First-principles data

orthorhombic cesium perrhenate by HSE06 hybrid DFT → calculated least direct gap 6.05 eV
K2CuNbS4 (Fddd) by r²SCAN+rVV10 → energy of formation -1.23 eV/atom
NaCr2PaO8 (I-4m2) by r2SCAN meta-GGA → energy above hull 76 meV/atom, cohesive energy 5.60 eV/atom, density 5.14 g/cm³, formation energy with spin-orbit coupling -2.517 eV/atom
Cs4ZnO3 (P21/c) by r²SCAN+rVV10 → volume 25.5 Å³/atom
Rb3BrClF (P21/m) by r²SCAN+rVV10 → energy above hull 27 meV/atom, cohesive energy 3.40 eV/atom, density 3.35 g/cm³
SrNbO2N (strontium niobium oxynitride) (Ima2), positive charge carriers (holes) by HSE06 + spin-orbit coupling → Seebeck coefficient at 900 K (doping 1e+18 per cm³) 777 μV/K, Seebeck coefficient at 900 K (doping 1e+19 per cm³) 578 μV/K, Seebeck coefficient at 900 K (doping 1e+20 per cm³) 380 μV/K, Seebeck coefficient at 900 K (doping 1e+21 per cm³) 182 μV/K
Mg2Ge2P3As (Amm2), P1 ordering, 50% unlike pairs by DFT (PBEsol) → volume 23.0 Å³/atom
SrSn(PO4)2 (C2/c), N on O's site, site 8f at 0.16 0.46 0.4 by r²SCAN with HSE06 band edges → transition level above valence band (+1/0) 0.50 eV, transition level below conduction band (+1/0) 5.32 eV, transition level above valence band (0/-1) 2.74 eV, transition level below conduction band (0/-1) 3.09 eV
wurtzite zinc telluride, positive charge carriers (holes) by PBEsol on HSE06 bands + spin-orbit coupling → drift mobility at 300 K 170 cm²/(V s), weighted mobility at 300 K 49 cm²/(V s), diffusion coefficient at 300 K 4.4 cm²/s, momentum relaxation time at 300 K 49 fs, acoustic branches share of resistance to nearest 5 percent 5, conductivity mass at 300 K 0.50 m_e
Si3GeC4 (P-43m) by B3LYP (remark: doubtful: it includes the strain energy of another functional's geometry) → energy of mixing from SiC and GeC in the F-43m structure 7.462 meV/atom
CuInGa4Se8 (P-42m) by r²SCAN+rVV10 and r²SCAN → largest shear thickness coupling k2 0.5 %, largest clamped film e31f 0.12 C/m², largest harvesting figure 0.15 GPa
AgMnAsS3 (P4322) by r2SCAN meta-GGA → energy above hull 21 meV/atom, cohesive energy 3.44 eV/atom, density 4.66 g/cm³
Ca3ZnO4 (Pmn21) by r2SCAN meta-GGA (remark: signs depend on the cell's orientation) → piezoelectric stress coefficient (e15) 0.07 C/m², piezoelectric stress coefficient (e24) 0.06 C/m², piezoelectric stress coefficient (e31) 0.13 C/m², piezoelectric stress coefficient (e32) 0.10 C/m², piezoelectric stress coefficient (e33) -1.72 C/m²
C12H12N2O3S (P-1) by r²SCAN+rVV10 shifted to the HSE06 gap → calculated onset above band gap 0.01 eV, onset of direct absorption at 10 per μm 4.00 eV, direct absorption at 589 nm 0.00 per μm, efficiency of an ideal solar cell 0.5 μm thick by direct absorption 9.6 %
ZrPt2S2Se4 (P3m1) by LDA+SOC → density of states within about 0.2 eV of the Fermi level 0.164 states/eV per atom
Ba3Au4 (Cmcm) by r2SCAN meta-GGA → calculated band gap with spin-orbit coupling 0.00 eV
ringwoodite (magnesium orthosilicate) by r2SCAN meta-GGA → density 3.57 g/cm³, energy above competing phases 55 meV/atom, cohesive energy 5.80 eV/atom; vs measured: density = 3.559 g/cm³ (ringwoodite (γ), single crystal)
C27H28AsI2PPd (P1) by r²SCAN+rVV10 shifted to the HSE06 gap → refractive index at long wavelengths 1.91, electronic permittivity 3.64, refractive index at 589 nm 2.00, birefringence at long wavelengths 0.124, birefringence at 589 nm 0.179, Abbe number 9.7
Ba4SrSn5O15 (P4/mmm) by HSE06 hybrid DFT → calculated band gap with spin-orbit coupling 2.56 eV
AgCu8In3 (R3m) by r2SCAN meta-GGA → lattice constant a 4.939 Å, lattice constant c 24.57 Å, density 9.222 g/cm³, mean distance to the nearest neighbour 2.601 Å
ZnSnSb2(100) on a cubic CdSe(100) substrate, coincidence cell 3 by r²SCAN+rVV10 → work of separation 1.06 J/m², shortest distance across 2.50 Å, interface dipole -0.07 eV
ScPO4 (scandium orthophosphate) (Cmcm) by r2SCAN meta-GGA → energy above hull 61 meV/atom, cohesive energy 6.23 eV/atom, density 3.29 g/cm³; vs measured: ScPO4 (tetragonal, I41/amd): density = 3.7 g/cm³
Hg2SiO4 (Pbcn) by r2SCAN meta-GGA → electronic permittivity 3.79
Pd4CuAu (P4/mmm) by r2SCAN meta-GGA → energy of formation -0.07 eV/atom
1T'-tantalum ditelluride by r²SCAN+rVV10 → volume 26.7 Å³/atom; vs measured: volume = 26.32 Å³/atom (diffraction)
Mg3Ni2Rh (P-3m1) by r2SCAN meta-GGA → mean Bader charge (Mg) 1.57 e, mean Bader charge (Ni) -1.33 e, mean Bader charge (Rh) -2.04 e
Na2CaPuO4 (P2/m) by r²SCAN+U → energy above hull 4 meV/atom, density 5.83 g/cm³
Sc6NiSn2 (P-62m) by r2SCAN meta-GGA → elastic constant (C11) 136 GPa, elastic constant (C12) 43.6 GPa, elastic constant (C13) 59.7 GPa, elastic constant (C33) 96.2 GPa, elastic constant (C44) 55.8 GPa
Ag5RhBr12 (C2/m) by r²SCAN+rVV10 → field gradient Vzz (Rh) -1.52 ×10²¹ V/m², field gradient's asymmetry (Rh) 0.58
Yb3Ge5 contact on CdTe(110) by r²SCAN with HSE06 band edges (remark: this method failed a lab check: a barrier's change between two contacts on one III–V crystal; this method failed a lab check: a barrier's change between two nitrides or other such compounds on Si or Ge) → electron barrier -0.145 eV, hole barrier 1.39 eV
Ni(BF4)F (C2/c) by r²SCAN+U → shear modulus 23.0 GPa, Young's modulus 57.4 GPa, Poisson ratio 0.25, density 3.37 g/cm³, hydrostatic bulk modulus 30.9 GPa, universal anisotropy index 3.0
Ti6Sn2N (Fm-3m) by r2SCAN meta-GGA → plasma frequency 1.93 eV, rms Fermi velocity 2.29 ×10⁵ m/s, resistivity times mean free path 32.7 ×10⁻¹⁶ Ω m²